Within SOGGA, tetragonal Cu3AsTe4 in I-42m is found to have a mean atomic volume of 25.5 Å³ per atom. monoclinic Sr2PbPuO6 (strontium lead plutonium oxide) in P21/c was studied in r2SCAN meta-GGA, where its mean atomic volume equals 16.0 Å³ per atom. orthorhombic intermetallic YSc2Sn in Cmcm was studied in r2SCAN meta-GGA, where its mean atomic volume equals 26.3 Å³ per atom. tetragonal intermetallic Fe6GaIn in P4/mmm was studied in BEEF-vdW, where its mean atomic volume equals 13.2 Å³ per atom. tetragonal YPdAgGe2 (yttrium palladium silver germanide) in I-4m2 was studied in r2SCAN+SOC, where its mean atomic volume equals 18.8 Å³ per atom. tetragonal Mg2SnGeSb4 in I-4 was studied in HSE06 hybrid DFT, where its mean atomic volume equals 33.0 Å³ per atom. bcc Ta was studied in vdW-DF-cx, where its mean atomic volume equals 17.7 Å³ per atom. In the lab, it shows a volume of 18.06 Å³/atom (diffraction). Within r2SCAN+rVV10, tetragonal Nb3Ge (niobium germanide) in P42/n is found to have a mean atomic volume of 17.4 Å³ per atom. In the lab, Nb3Ge (Pm-3n) shows a volume of 17.25 Å³/atom (diffraction). Within MACE-MPA-0 (machine-learned potential), trigonal ZnSiN2 in P3m1 (under uniaxial strain of +1.5% in the [11-20] direction) is found to have a mean atomic volume of 10.9 Å³ per atom. monoclinic HfNb5C6 (hafnium niobium carbide) in C2/m was studied in r2SCAN meta-GGA, where its mean atomic volume equals 11.4 Å³ per atom. Within SevenNet-l3i5 (machine-learned potential), monoclinic Pb2Ti3O8 (lead titanium oxide) in C2/m is found to have a mean atomic volume of 14.2 Å³ per atom. Within HSE06 hybrid DFT, Pt3Ag2 in P-3m1 is found to have a mean atomic volume of 15.9 Å³ per atom. Within DFT (PBEsol), tetragonal intermetallic LaPdGa5 in P4/mmm is found to have a mean atomic volume of 19.3 Å³ per atom. Within HSE12+SOC, CsBe2I5 in C2 is found to have a mean atomic volume of 39.9 Å³ per atom. Within r2SCAN meta-GGA, monoclinic Al9Si2O16(BO3) in Cm is found to have a mean atomic volume of 10.6 Å³ per atom. NaCl-type CeN was studied in r2SCANh, where its mean atomic volume equals 17.1 Å³ per atom. Experiment gives CeN (Fm-3m) a volume of 15.73 Å³/atom (diffraction). HgCl2 in Pnma was studied in DFT (PBEsol) (remark: it relaxed far from the starting structure), where its mean atomic volume equals 28.1 Å³ per atom. Experimentally, it has a volume of 27.37 Å³/atom (diffraction). hexagonal InMoS2 (indium molybdenum sulfide) in P-6m2 was studied in r2SCAN meta-GGA, where its mean atomic volume equals 20.5 Å³ per atom. Y6Bi17CrO36 in P1 was studied in r2SCAN meta-GGA, where its mean atomic volume equals 17.0 Å³ per atom. wurtzite CdSe in P63mc (-0.5% biaxial strain in the (0001) plane) was studied in optB86b-vdW, where its mean atomic volume equals 28.9 Å³ per atom. In experiments on unstrained CdSe (P63mc), the volume is 28.05 Å³/atom (diffraction). monoclinic In2Al3GaAs4P2 in Cm (pressure: 4 GPa) was studied in r2SCAN+D3(BJ), where its mean atomic volume equals 22.4 Å³ per atom. Within DFT (PBEsol), HgIn4Sb4Se in R3m (+1.6% uniaxial strain along [11-20]) is found to have a mean atomic volume of 33.8 Å³ per atom. 1T-NbS2 was studied in r2SCAN+rVV10, where its mean atomic volume equals 19.4 Å³ per atom. Within r2SCAN meta-GGA, Sc3Zr in Pmm2 is found to have a mean atomic volume of 24.3 Å³ per atom.